Simulation summary

Formula; Symmetry; System; Theory; Remark; Result; observed
Cd₂As₂Te; P222₁; -; HSE06; -; calculated least direct gap 1.57 eV; -
BaGeSi₃O₉; P6̄c2; Ge_Si; r2SCAN with HSE06 band edges; -; "zero phonon line (hole capture at charge -2) 4.99 eV; relaxation energy (hole capture at charge -2) 1.78 eV; mean phonon energy (hole capture at charge -2) 55 meV; lower bound on the Huang Rhys factor (hole capture at charge -2) 32.5; classical barrier to nonradiative capture (hole capture at charge -2) 1.44 eV; emission peak if radiative (hole capture at charge -2) 3.20 eV"; -
Mg3Co4Si4; I-43m; -; r²SCAN; -; "field gradient Vzz (Mg) -3.00 ×10²¹ V/m²; field gradient's asymmetry (Mg) 0.00; quadrupole coupling size (Mg) 14.4 MHz; highest NQR line (Mg) 4.32 MHz; field gradient Vzz (Co) -4.04 ×10²¹ V/m²; field gradient's asymmetry (Co) 0.00"; -
BiAl₂Au₈; C2/m; -; r²SCAN; -; "quadrupole coupling size (Bi) 189 MHz; highest NQR line (Bi) 31.2 MHz"; -
RbK4AgO2Te; P4/mmm; -; AK13; doubtful; hole mass (harmonic mean over directions) 3.560 m_e; -
BaZrF₆ (barium fluorozirconate); Cmme; -; r²SCAN; -; "energy above hull 9 meV/atom; cohesive energy 5.79 eV/atom; density 4.74 g/cm³"; -
B3Al3P2Sb4; P3m1; -; r²SCAN; without LO-TO splitting; highest zone-center phonon frequency 810 cm-1; -
Ac₃CmZr₄O₁₄; R3̄m; -; r²SCAN; -; "hole mass (in the ab plane) 7.0 m_e; hole mass (along c) 39 m_e"; -
WRhYb₂O₆; C2/m; -; r2SCAN+U; -; volume 12.5 Å³/atom; -
AuRh₄Ti₃; R3̄m; -; r²SCAN; -; "shear modulus 28.4 GPa; Young's modulus 81.6 GPa; Poisson ratio 0.43; density 10.5 g/cm³; hydrostatic bulk modulus 208 GPa; universal anisotropy index 30"; -
amorphous (Ta₂O₅)₀.₀₈₉(ZrO₂)₀.₁₆₈(La₂O₃)₀.₀₂₈(TeO₂)₀.₇₁₅; -; -; r2SCAN+rVV10; a learned potential made the glass; density 5.85 g/cm³; -
PdRb₂O₂; Immm; (010) surface, 9.2 Å film; r²SCAN; -; surface electron affinity 2.29 eV; -
junction between InP₁₋ₓSbₓ (x = 0.0625) and Al₀.₂₅Ga₀.₇₅P₀.₁₈₇₅Sb₀.₈₁₂₅, strained to InP (001); -; -; HSE06 with spin–orbit coupling; -; "electron barrier from the first layer into the second 0.698 eV; hole barrier from the first layer into the second -0.762 eV; calculated first layer's gap 1.113 eV; calculated second layer's gap 1.048 eV"; -
La(SO4)Cl; P21/c; -; r²SCAN; -; "highest phonon frequency 1275 cm-1; highest longitudinal phonon frequency at gamma 1272 cm-1; mean phonon frequency 425 cm-1; Debye temperature of the mean phonon frequency 815 K; widest phonon gap 327 cm-1; zero point energy 79.0 meV/atom"; -
T′-phase neodymium copper oxide; -; -; vdW-DF3-opt2; without LO-TO splitting; highest zone-center phonon frequency 507 cm-1; highest zone-centre phonon = 511 cm⁻¹ (tetragonal T' structure, single crystal, infrared reflectivity)
Cu₃Ni₄; I4/mmm; -0.75% biaxial strain in the (001) plane; PBEsol+DMFT; -; "largest lasting moment of a d shell in the paramagnet 0.281 μB; largest instantaneous moment of a d shell 1.013 μB; mass enhancement of the quasiparticles 2.092"; -
cubic zinc selenide (110) deposited on tetragonal zinc germanium arsenide (110); -; -; HSE06; not checked against measurements; "valence offset (film less substrate) -1.03 eV; conduction offset (film less substrate) 0.27 eV"; -
Ba₄KSb₃O₁₂; Im3̄m; -; r²SCAN; -; calculated band gap with spin-orbit coupling 2.90 eV; -
ZnRhLa₂C; P4/mmm; -; HSE06; -; volume 22.2 Å³/atom; -
ordered Hf₀.₅Zr₀.₅PdCuAl; P4̄m2; -; r²SCAN; -; "interband ε2 (0.5 eV) 6.2; interband ε2 (0.75 eV) 31; interband ε2 (1 eV) 36; interband ε2 (1.25 eV) 30; interband ε2 (1.5 eV) 25; interband ε2 (2 eV) 12"; -
C₁₃H₁₃BrO₃S; P1̄; -; r2SCAN+rVV10; -; "energy above hull 183 meV/atom; cohesive energy 4.86 eV/atom; density 1.71 g/cm³"; -
Zr2CuGe4; Cmcm; -; r²SCAN; -; "rms displacement at 298 K (Ge, a) 0.070 Å; rms displacement at 298 K (Ge, b) 0.081 Å; rms displacement at 298 K (Ge, c) 0.069 Å"; -
Y2SnS4; Fd-3m; -; r2SCAN+rVV10; -; "mean Bader charge (Y) 2.03 e; mean Bader charge (Sn) 1.14 e; mean Bader charge (S) -1.30 e"; -
PdSrSb; P6₃/mmc; -; HSE06; -; "density of states within about 0.2 eV of the Fermi level 0.445 states/eV per atom; elastic constant C11 93.72 GPa; elastic constant C12 104.7 GPa; elastic constant C13 25.80 GPa; elastic constant C33 70.58 GPa; elastic constant C44 22.25 GPa"; -